1. Ga4Sb2SnTe (I-4, No. 82): HSE06 hybrid DFT volume 30 Å³/atom
2. AgNd3S7Si (P6_3, No. 173): r2SCAN meta-GGA volume 22 Å³/atom
3. SnSrTe2 (P4/mmm, No. 123): r2SCAN+rVV10 volume 35 Å³/atom
4. Pb2S3Sn (P-3m1, No. 164): LAK volume 28 Å³/atom
5. Fr2Mg3S4 (Ibam, No. 72): r2SCAN+rVV10 volume 28 Å³/atom
6. AlGeW (F222, No. 22): r2SCAN meta-GGA volume 15 Å³/atom
7. N2SiZr4 (Cmcm, No. 63): GGA-PBEsol volume 15 Å³/atom
8. Al3Ti5 (Cmmm, No. 65): r2SCAN meta-GGA volume 16 Å³/atom
9. Ba2O6ScTa (P4/mmm, No. 123), -1.5% [001] uniaxial strain: GGA-PBEsol volume 14 Å³/atom
10. NaCl-type InTe: r2SCAN+rVV10 volume 30 Å³/atom; vs measured: volume 29.22 Å³/atom (diffraction)
11. Zr2PdIrCu2In2 (P-4m2): MACE-MPA-0 (machine-learned potential) volume 17 Å³/atom
12. Na2NiO4Zn (P2/m, No. 10), -1.2% [100] uniaxial strain: GGA-PBEsol volume 10 Å³/atom
13. Mg2RhAu4 (I4/mmm): HSE06 hybrid DFT volume 18 Å³/atom
14. ordered Sr0.75Ca0.25O (Pm-3m, No. 221): r2SCAN meta-GGA volume 16 Å³/atom
15. InIrZnZr (F-43m, No. 216), +1% [110] uniaxial strain: MS-B86bl volume 17 Å³/atom
16. CsCuLa2Se4 (Cmcm, No. 63): r2SCAN+rVV10 volume 30 Å³/atom; vs measured: volume 29.83 Å³/atom (diffraction)
17. MgRh4Sr (F-43m, No. 216): r2SCAN meta-GGA volume 17 Å³/atom
18. C16H22CuN4O10 (P-1, No. 2): r2SCAN+rVV10 volume 9 Å³/atom
19. BaGd2O3 (C2/m, No. 12): HSE06 hybrid DFT volume 16 Å³/atom
20. BaAg2SiSe2Te2 (C2): GGA-PBEsol volume 28 Å³/atom
21. B4In2PSb5 (P3m1, No. 156), -1.5% (0001) biaxial strain: rev-vdW-DF2 volume 22 Å³/atom
22. In7La4Li2MgPt2 (P1, No. 1): r2SCAN meta-GGA volume 24 Å³/atom
23. calcite CCaO3: r2SCAN meta-GGA volume 12 Å³/atom; vs measured: volume 12.24 Å³/atom (diffraction)
24. Nb2PtS8Ti (P3m1, No. 156), +1.2% (0001) biaxial strain: HSE06+D3(BJ) volume 18 Å³/atom